Simulation summary

When HgGaTeCl (P3m1) is calculated with r2SCAN+rVV10, the calculated spin-orbit-corrected direct band-gap energy is 2.07 eV.
When TlAlF4 (P4/mmm) is calculated with DFT-r2SCAN, the calculated spin-orbit-corrected direct band-gap energy is 4.58 eV.
When Ba4SnTe5 (I4) is calculated with r2SCAN+rVV10, the calculated spin-orbit-corrected direct band-gap energy is 2.00 eV.
We ran DFT-r2SCAN on NaHgAsO4 (Cmcm) and found that its calculated spin-orbit-corrected direct band-gap energy is 2.25 eV.
When GaTaOBr4 (#5) is calculated with r2SCAN+rVV10, the calculated spin-orbit-corrected direct band-gap energy is 1.74 eV.
When Li3Y3HfS8 (R-3m) is calculated with DFT-r2SCAN, the calculated spin-orbit-corrected direct band-gap energy is 2.06 eV.
In experiments on MgTe (P63mc), the band gap is 3.49 eV (β, wurtzite, direct). We ran r2SCAN+rVV10 on wurtzite MgTe (P63mc) and found that its calculated spin-orbit-corrected direct band-gap energy is 2.90 eV.
We ran DFT-r2SCAN on BaRe2O8·H2O (#2) and found that its calculated spin-orbit-corrected direct band-gap energy is 4.55 eV.
When BaAlSbS4 (#11) is calculated with r2SCAN+rVV10, the calculated spin-orbit-corrected direct band-gap energy is 2.51 eV.
When Y2Te3 (R-3) is calculated with r2SCAN+rVV10, the calculated spin-orbit-corrected direct band-gap energy is 1.17 eV.
In experiments on Sr2WO5 (Pna21), the band gap is 4.0 eV (powder, UV-vis diffuse reflectance). When Sr2WO5 (#62) is calculated with DFT-r2SCAN, the calculated spin-orbit-corrected direct band-gap energy is 3.32 eV.
When Li3BiO(OH)4·2H2O (#2) is calculated with r2SCAN+rVV10, the calculated spin-orbit-corrected direct band-gap energy is 4.43 eV.
When RaZn(CO3)F2 (#176) is calculated with DFT-r2SCAN, the calculated spin-orbit-corrected direct band-gap energy is 5.48 eV.
We ran r2SCAN+rVV10 on Tl3YBi2Te6 (#12) and found that its calculated spin-orbit-corrected direct band-gap energy is 0.57 eV.
When CdSb2 (#96) is calculated with r2SCAN+rVV10, the calculated spin-orbit-corrected direct band-gap energy is 0.83 eV.
When Sr2BiBr (#166) is calculated with r2SCAN+rVV10, the calculated spin-orbit-corrected direct band-gap energy is 0.47 eV.
We ran r2SCAN+rVV10 on ReCl3 (#166) and found that its calculated spin-orbit-corrected direct band-gap energy is 0.98 eV.
When CeThS4 (#123) is calculated with DFT-r2SCAN, the calculated spin-orbit-corrected direct band-gap energy is 0.87 eV.
We ran r2SCAN+rVV10 on Rb2SnSeS2 (#12) and found that its calculated spin-orbit-corrected direct band-gap energy is 2.49 eV.
When Tl2CaSnO6 (#146) is calculated with DFT-r2SCAN, the calculated spin-orbit-corrected direct band-gap energy is 1.01 eV.
We ran DFT-r2SCAN on Na3LiPb2O6 (#12) and found that its calculated spin-orbit-corrected direct band-gap energy is 1.98 eV.
When K2SnTe3 (#64) is calculated with r2SCAN+rVV10, the calculated spin-orbit-corrected direct band-gap energy is 1.05 eV.
When Na3AcBi2Se6 (C2/m) is calculated with r2SCAN+rVV10, the calculated spin-orbit-corrected direct band-gap energy is 1.85 eV.
When C11H13Cl2N3OPt (P-1) is calculated with r2SCAN+rVV10, the calculated spin-orbit-corrected direct band-gap energy is 2.28 eV.
We ran r2SCAN+rVV10 on Tl4ZnBr6 (#128) and found that its calculated spin-orbit-corrected direct band-gap energy is 2.54 eV.
We ran r2SCAN+rVV10 on K2HfBr6 (#225) and found that its calculated spin-orbit-corrected direct band-gap energy is 3.28 eV.
When Cs2HgZn2Cl6 (P-1) is calculated with r2SCAN+rVV10, the calculated spin-orbit-corrected direct band-gap energy is 4.52 eV.
We ran r2SCAN+rVV10 on RbSrHgCl5 (#15) and found that its calculated spin-orbit-corrected direct band-gap energy is 3.48 eV.
We ran r2SCAN+rVV10 on Rb3Tl2I5 (C2/m) and found that its calculated spin-orbit-corrected direct band-gap energy is 2.98 eV.
When C8H20Br4N2Pb (P21/c) is calculated with r2SCAN+rVV10, the calculated spin-orbit-corrected direct band-gap energy is 2.18 eV.
We ran r2SCAN+rVV10 on SeI2Cl6 (#15) and found that its calculated spin-orbit-corrected direct band-gap energy is 1.70 eV.